First-principles data

DFT (r2SCAN) gives orthorhombic HfNbV in Imma, No. 74 a maximum spin moment within an atomic sphere of 1.25 Bohr magnetons and a min E(other magnetic orders) − min E(altermagnetic orders) of -2.4 meV per magnetic atom.
r2SCAN+rVV10 shifted to the HSE06 gap gives cubic Fr<sub>2</sub>NaNpCl<sub>6</sub> in Fm-3m, No. 225 a zero-frequency electronic refractive index of 1.68, a high-frequency dielectric constant ε<sub>∞</sub> of 2.82, a RI at 589 nm of 1.70, an Abbe coefficient of 45, an E<sub>onset</sub> (direct absorption, α = 1/μm) of 4.75 eV and a calculated blueshift of the absorption onset from the bandgap of 1.00 eV.
DFT (r2SCAN) predicts that monoclinic Ba<sub>2</sub>Zr<sub>3</sub>O<sub>8</sub> in C2/m, No. 12 (remark: without LO-TO splitting) has a top zone-centre optical mode of 649 cm⁻¹.
r2SCAN+U predicts that monoclinic YW<sub>2</sub>MoO<sub>8</sub> in P2/c, No. 13 has a volume of 12 Å3/atom.
hybrid DFT (HSE06) gives the cubic ordered Sn<sub>0.5</sub>Ge<sub>0.5</sub>F<sub>3</sub>(111) surface in Fm-3m, No. 225 (outermost layer half a layer of Sn, subsurface 3 F, from the bulk band edges) a surface electron affinity (EA) of 2.8 eV.
r2SCAN + SOC gives holes in tetragonal ordered Ba<sub>0.5</sub>Sr<sub>0.5</sub>TiN<sub>2</sub> in P4mm, No. 99 (remark: The undoped crystal's own electrons and holes change the coefficient by 10 μV/K or more up to 10¹⁸ per cm³ at 900 K, and the second set's often at heavier doping and lower temperature too. Those values hang on the gap, and on giving electrons and holes the same relaxation time. r2SCAN usually makes a gap too narrow. HSE06 gives these bands a gap of 1.83 eV) a thermopower S with 1e+18 carriers/cm³ at 600 K of 768 μV/K, a thermopower S with 1e+19 carriers/cm³ at 600 K of 570 μV/K, a thermopower S with 1e+20 carriers/cm³ at 600 K of 373 μV/K and a thermopower S with 1e+21 carriers/cm³ at 600 K of 184 μV/K.
DFT (r2SCAN) gives 2H-SiC in P63mc (+0.8% biaxial strain in the (11-20) plane) a volume of 10 Å3/atom. Measurements on unstrained SiC (P63mc) find a volume of 10.34 Å³/atom (diffraction).
r2SCAN with HSE06 band edges predicts that a substitutional N impurity at the O site (N<sub>O</sub>) in trigonal CsSb(PO<sub>4</sub>)<sub>2</sub> in P-3, No. 147 (site 6g at 0.06 0.35 0.37) has a free-to-bound emission linewidth at room temperature (electron capture in charge state 0) of 0.82 eV.
r2SCAN+rVV10 predicts that orthorhombic ordered Rb<sub>0.5</sub>Li<sub>0.5</sub>Cl in Cmcm, No. 63 has a C<sub>44</sub> of 5.3 GPa, a C<sub>55</sub> of 11.0 GPa and a C<sub>66</sub> of 20.2 GPa.
r2SCAN+D3(BJ) gives H3F2 in P1 (at 6 GPa) a lowest zone-center optical phonon frequency (negative if imaginary) of 76.38 cm⁻¹.
DFT (r2SCAN) predicts that orthorhombic Fr<sub>3</sub>Au<sub>4</sub> in Cmcm, No. 63 has a resistivity–mean free path product along the worst axis of 148 ×10⁻¹⁶ Ω m².
DFT (r2SCAN) gives HfBe in Cmcm a saturation magnetization of 0.11 T and a spin polarization of the density of states at the Fermi level of -28 %.